DFT results

r2SCAN gives La3Mg2Pt3In (Amm2) an atomic volume of 23.7 Å3/atom.
r2SCAN+SOC gives free holes in monoclinic B$_{10}$Ba$_2$H$_2$Na$_2$O$_{19}$ (C2) (remark: The holes are so heavy that they may hop rather than move in bands, which the calculation assumes) a Seebeck coefficient S at T = 900 K and doping concentration 1e+18 cm⁻³ of 766 μV K⁻¹, a Seebeck coefficient S at T = 900 K and doping concentration 1e+19 cm⁻³ of 568 μV K⁻¹, a Seebeck coefficient S at T = 900 K and doping concentration 1e+20 cm⁻³ of 369 μV K⁻¹ and a Seebeck coefficient S at T = 900 K and doping concentration 1e+21 cm⁻³ of 163 μV K⁻¹.
r2SCAN+U gives triclinic LiMo$_4$O$_{22}$P$_4$ (P$\bar{1}$) a formation energy relative to the convex hull of 14 meV per atom and a volumetric mass density of 3.51 g/cm3.
r2SCAN gives orthorhombic intermetallic YRhAl$_4$ (Cmcm) a plasma frequency of 4.51 eV, an rms Fermi velocity ⟨v_F²⟩^(1/2) of 7.08 ×10⁵ m/s, a bulk resistivity × electron mean free path of 18.0 ×10⁻¹⁶ Ω m², a smallest principal plasma frequency of 2.66 eV, a maximum Drude plasma frequency of 5.66 eV and a ρλ along the most favorable axis of 11.3 ×10⁻¹⁶ Ω m².
r2SCAN gives hexagonal magnesium manganese gallium carbide MgMn$_4$GaC$_2$ (P$\bar{6}$m2) a second-order elastic constant C$_{11}$ of 267 GPa, a second-order elastic constant C$_{12}$ of 72.1 GPa, a second-order elastic constant C$_{13}$ of 55.8 GPa, a second-order elastic constant C$_{33}$ of 250 GPa and a second-order elastic constant C$_{44}$ of 73.7 GPa.
r2SCAN gives LN-type O$_3$SnZn (+0.75% biaxial strain in the (11-20) plane) an atomic volume of 11.4 Å3/atom.
r2SCAN+rVV10 gives Cs2PtSe2 (Immm) a bulk modulus of 33 GPa.
r2SCAN+SOC gives cubic intermetallic Co$_{28}$Al (I$\bar{4}$3m) an Al orbital moment for magnetization along the a axis of -0.003 μ_B.
HSE06+D3(BJ) predicts that 1T-PdS$_2$ has an atomic volume of 16.1 Å3/atom. As measured, PdS2 (Pbca) has a volume of 18.99 Å³/atom (diffraction).
r2SCAN predicts that orthorhombic barium strontium calcium silicide BaSrCa$_2$Si$_2$ (Pmn2$_1$) (remark: without LO-TO splitting) has a highest-frequency Γ mode without LO–TO splitting of 240 cm^-1.
r2SCAN predicts that monoclinic intermetallic SrNi$_2$ (C2/m) has an electronic density of states at the Fermi level N(E$_F$) of 0.68 per eV per atom.
r2SCAN gives tetragonal intermetallic Mg$_5$Pd$_4$In (P4/mmm) a second-order elastic constant C$_{11}$ of 102 GPa, a second-order elastic constant C$_{12}$ of 70.9 GPa, a second-order elastic constant C$_{13}$ of 70.2 GPa, a second-order elastic constant C$_{33}$ of 102 GPa, a second-order elastic constant C$_{44}$ of 42.3 GPa and a second-order elastic constant C$_{66}$ of 47.5 GPa.
r2SCAN+rVV10 gives monoclinic sodium manganese telluride Na$_3$Mn$_4$Te$_6$ (C2/m) a zz component of the Mn electric-field-gradient tensor in its principal axis system of -1.67 ×10²¹ V/m², an EFG asymmetry (Mn) of 0.73, a magnitude of e²qQ/h at the Mn site of 13.4 MHz and a highest nuclear quadrupole resonance frequency of manganese of 3.69 MHz.
PBEsol gives L12 Rh$_3$Zr (+2.4% biaxial strain in the (111) plane) a min. optical phonon freq. at Γ (imag. as negative) of 130.8 cm^-1.
r2SCAN+rVV10 gives non-crystalline 40.8Al$_2$O$_3$–31SrO–28.2HfO$_2$ (mol%) (remark: a learned potential made the glass) a k$_{min}$(300 K) in the Cahill-Pohl model of 1.0 W m⁻¹ K⁻¹, a high-T Cahill-Watson-Pohl minimum thermal conductivity of 1.1 W m⁻¹ K⁻¹, a compressional wave velocity of 5.46 km s⁻¹ and a transverse acoustic velocity of 2.93 km s⁻¹.
r2SCAN+U predicts that tetragonal zinc nickel ruthenium oxide ZnNiRuO$_4$ (P4$_1$22) has a total magnetic moment per atom of 0.00 Bohr magnetons per atom.
r2SCAN gives rhombohedral strontium rhodium oxide Sr$_3$Rh$_2$O$_9$ (R$\bar{3}$c) an in-plane electron effective mass m*$_{ab}$ of 8.9 mₑ and an electron effective mass along the c axis of 16 mₑ.
r2SCAN+rVV10 gives monoclinic C$_8$H$_7$O$_2$RbTe (P2$_1$/c) a second-order elastic constant C$_{11}$ of 17.8 GPa, a second-order elastic constant C$_{12}$ of 10.5 GPa, a second-order elastic constant C$_{13}$ of 10.9 GPa, a second-order elastic constant C$_{22}$ of 24.8 GPa, a second-order elastic constant C$_{23}$ of 7.5 GPa and a second-order elastic constant C$_{33}$ of 21.0 GPa.
PET-MAD-S 1.6+D3(BJ) (machine-learned potential) predicts that monoclinic AgCNO (P2$_1$/m) has a min. optical phonon freq. at Γ (imag. as negative) of 37.90 cm^-1.
r2SCAN+rVV10 gives Co$_2$MnAl(110) [Fm$\bar{3}$m]/ZnCr$_2$O$_4$(110) [Fd$\bar{3}$m] (remark: this method failed a lab check: work of separation) a work of separation per unit area of 1.84 J/m².
r2SCAN with HSE06 band edges gives $\mathrm{O_{i}}$ in trigonal bismuth magnesium oxide Bi$_2$Mg$_4$O$_9$ (P$\bar{3}$c1) (in equilibrium with the phases into which the crystal would decompose) a formation energy at the VBM for charge state 0 of 2.08 eV, a formation energy at the VBM for charge state -1 of 5.39 eV and a formation energy at the VBM for charge state -2 of 8.43 eV.
r2SCAN predicts that orthorhombic intermetallic Ti$_3$Cu$_2$In$_2$ (Cmmm) has a bulk modulus of 112 GPa.
r2SCAN+D4 gives orthorhombic GeTe (100) (Pca2$_1$) a surface energy per unit area of 0.18 J/m².
PET-OMat-S (machine-learned potential) predicts that trigonal intermetallic AuNiPd$_2$ (P3m1) has an atomic volume of 15.0 Å3/atom.
r2SCAN+rVV10 gives trigonal BrCdCl (P3m1) a m$_h$ (∥ ab) of 1.3 mₑ and a c-axis hole effective mass of 11 mₑ.
r2SCAN+rVV10 with HSE06 band edges gives $\mathrm{Al_{i}}$ in monoclinic aluminum selenide Al$_2$Se$_3$ (Cc) an unpaired electron count at charge +3 of 0.00, an unpaired electron count at charge +1 of 0.00, an unpaired electron count at charge 0 of 1 and an unpaired electron count at charge -1 of 0.00.
LDA gives NbAu3 (Pmmn) a density of states within about 0.2 eV of the Fermi energy of 0.369 states/eV per atom.
r2SCAN predicts that rhombohedral intermetallic Sr$_2$CaPt$_7$Al$_2$ (R$\bar{3}$m) has a second-order elastic constant C$_{11}$ of 214 GPa, a second-order elastic constant C$_{12}$ of 85.4 GPa, a second-order elastic constant C$_{13}$ of 86.9 GPa, a second-order elastic constant C$_{33}$ of 216 GPa, a second-order elastic constant C$_{44}$ of 48.2 GPa and a second-order elastic constant C$_{14}$ of 11.0 GPa.
r2SCAN gives triclinic Ga$_3$N$_3$OZn (P1) an O 2p orbital occupancy per atom of 5.0, a barycentre of the filled part of the O 2p band referenced to the valence band edge E$_v$ of -5.29 eV, a N 2p orbital occupancy per atom of 4.4 and a barycentre of the filled part of the N 2p band referenced to the valence band edge E$_v$ of -3.70 eV.
PBEsol predicts that monoclinic intermetallic Sc$_3$Co$_2$ (C2/m) has a bulk modulus of 92 GPa.
r2SCAN predicts that tetragonal intermetallic CrPt$_6$Ag (P4/mmm) has a Cr 3d orbital occupancy per atom of 4.9, a mean energy of the filled chromium 3d states measured from the Fermi level of -2.29 eV, a Pt 5d orbital occupancy per atom of 9.0, a mean energy of the filled platinum 5d states measured from the Fermi level of -3.38 eV, an Ag 4d orbital occupancy per atom of 9.8 and a mean energy of the filled silver 4d states measured from the Fermi level of -4.46 eV.
MACE-MPA-0 (machine-learned potential) predicts that monoclinic scandium lutetium indium sulfide Sc$_6$Lu$_2$InS$_3$ (C2/m) has a bulk modulus of 62 GPa.